First-principles data

W2ReOs4BeB2 (space group P4/mbm) by r2SCAN -> ΔHf -0.2 eV per atom
Li2Lu5H2Te6 (space group P-3m1) by r2SCAN -> ΔHf -1.1 eV per atom
TiWCo6 (space group P-6m2) by SevenNet-l3i5 (machine-learned potential) -> ΔHf -0.2 eV per atom
PaZn3 (space group P63/mmc) by r2SCAN -> ΔHf -0.1 eV per atom
Li2MgCl4 (space group Pc) by PBEsol -> ΔHf -1.8 eV per atom
La3Zn (space group Pm-3m) by r2SCANh -> ΔHf -0.1 eV per atom
chalcopyrite CuTlS2 by PET-OMAD-S (machine-learned potential) -> ΔHf -0.3 eV per atom; vs observed: formation enthalpy -93.59 kJ/mol (298 K, EMF with Cu4RbCl3I2 solid electrolyte)
ordered Cs2.5Li0.5Sb (space group P63/mmc) by PBE -> ΔHf -0.4 eV per atom
LaTh2BiSb2 (space group P-3m1) by r2SCAN -> ΔHf -1.1 eV per atom
RbPbO(BO3) (space group Pnma) by r2SCAN -> ΔHf -1.8 eV per atom
Be7SiN6 (space group Cm) by r2SCAN -> ΔHf -1.2 eV per atom
rock-salt SrSe (space group Fm-3m) by PBE -> ΔHf -2.0 eV per atom; vs observed: formation enthalpy -385.8 kJ/mol (298 K)
Ba2S3 (space group I41md) by r2SCAN+rVV10 -> ΔHf -2.0 eV per atom
Ta2Fe3Co (space group P63/mmc) by r2SCAN -> ΔHf -0.1 eV per atom
W7Ta (space group P-4m2) by PBEsol -> ΔHf 0.1 eV per atom
CsAuP (space group C2/m) by r2SCAN+rVV10 -> ΔHf -0.5 eV per atom
LiMnFe2S4 (space group I-42m) by r2SCAN -> ΔHf -0.9 eV per atom
cubic Laves phase HfZn2 by r2SCAN -> ΔHf -0.2 eV per atom
Sr2Cu2Ga (space group Immm) by r2SCAN -> ΔHf -0.2 eV per atom
Hf2TaTc2Ir (space group P4/mmm) by PBEsol -> ΔHf -0.7 eV per atom
Bi2GaSe4Cl (space group C2/m) by r2SCAN -> ΔHf -0.6 eV per atom
BaPdH4 (space group Immm) by r2SCAN+rVV10 -> ΔHf -0.5 eV per atom
SrMnGa2Ge (space group P4/nmm) by r2SCAN -> ΔHf -0.5 eV per atom
NaV3(BO3)2(CO3)2 (space group P-1) by r2SCAN -> ΔHf -2.2 eV per atom
RhPtCuAl3 (space group P4mm) by PET-OMat-S (machine-learned potential) -> ΔHf -0.7 eV per atom
SrPd5 (space group P6/mmm) by PBEsol -> ΔHf -0.3 eV per atom
ThHfO4 (space group C2/c) by r2SCAN -> ΔHf -4.0 eV per atom
Mg2Cd (space group I41/amd) by r2SCAN -> ΔHf -0.1 eV per atom
SeO2 (space group Cc) by r2SCAN -> ΔHf -0.7 eV per atom; vs observed: SeO2 (P42/mbc): formation enthalpy -56.36 kcal/mol (291 K)
double perovskite Ca2MnReO6 (space group P21/c) by r2SCAN+rVV10 -> ΔHf -2.6 eV per atom
La8Pt3Au3 (space group R32) by r2SCAN -> ΔHf -0.9 eV per atom
Li3VS4 (space group I-42m) by r2SCAN+rVV10 -> ΔHf -1.2 eV per atom